Compound	Symmetry	Case	measured	Functional	Remark	Result
L12 Fe3Ga	Pm-3m, No. 221	-	-	vdW-DF2	-	lowest optical-branch frequency at the BZ center (negative for an imaginary mode) 161.2 cm-1
Sc2AuZn2	Cm, No. 8	-	-	r2SCAN	-	width of the hyperbolic region 0.00 eV; average interband contribution to Im(ε) in the 800–2500 nm range 50
Rb2SrI3Br	Immm, No. 71	-	-	r2SCAN+rVV10 shifted to the HSE06 gap	-	direct absorption edge (α = 1 μm⁻¹) 4.71 eV; calculated absorption onset relative to the band gap 0.14 eV; direct absorption edge (α = 10 μm⁻¹) 5.52 eV; direct contribution to the absorption coefficient at 589 nm 0.00 per μm; limiting efficiency of a 0.5-micrometre-thick solar cell based on the direct absorption spectrum 0.0 %
Mg2Cd3S4Se	R3m	-	-	r2SCAN	-	mh* (harmonic average over directions) 0.499 mₑ
Ba2ErBiO6	Fm-3m	-	-	MACE-MPA-0 (machine-learned potential)	without LO-TO splitting	highest phonon wavenumber at q = 0 (without LO–TO splitting) 695 cm-1
Zr6SnO2F22	P63mc	-	-	r2SCAN	-	E_f -3.9 eV per atom
RuIr3	I4/mmm, No. 139	-	Ir0.75Ru0.25 (alloy, Fm-3m): bulk modulus 332 GPa (X-ray diffraction in a diamond anvil cell)	r2SCAN	-	bulk modulus 370 GPa
BaGa2Ge2O8	P2_1/c, No. 14	H_i defect	-	r2SCAN with HSE06 band edges	-	N_unpaired (q = +1) 0.00; N_unpaired (q = 0) 1; N_unpaired (q = -1) 0.00
Cu2CdSiSe4	Pmn2_1, No. 31	p-type carriers	-	HSE06 + SOC	-	max. power factor/τ (T = 300 K) 7.0 ×10¹⁰ W/(m K² s); max. power factor/τ (T = 600 K) 24 ×10¹⁰ W/(m K² s); max. power factor/τ (T = 900 K) 41 ×10¹⁰ W/(m K² s)
Cs2CdCr4O14·2H2O	P-1	-	-	HSE06	-	ε_inf 2.82; real part of the refractive index 1.68; birefringence δ 0.085; sub-bandgap reflectance 0.064; electronic polarisability 38.1 Å³ per formula unit
Mg2CuInSe4	I-42m	-	-	PBEsol	-	E_f -0.8 eV per atom
SrCaMgBi2	Cmc2_1, No. 36	temperature: 600 K	-	r2SCAN+rVV10	-	phonon thermal conductivity 0.76 W/m·K; lattice thermal conductivity without isotope scattering 0.76 W/m·K; lattice thermal conductivity including grain-boundary scattering (100 nm grains) 0.60 W/m·K; lattice contribution to the thermal diffusivity 0.60 mm²/s; isochoric volumetric heat capacity 1.26 MJ/(m³ K); anharmonic phonon line width in % of frequency (heat-capacity-weighted average) 5.1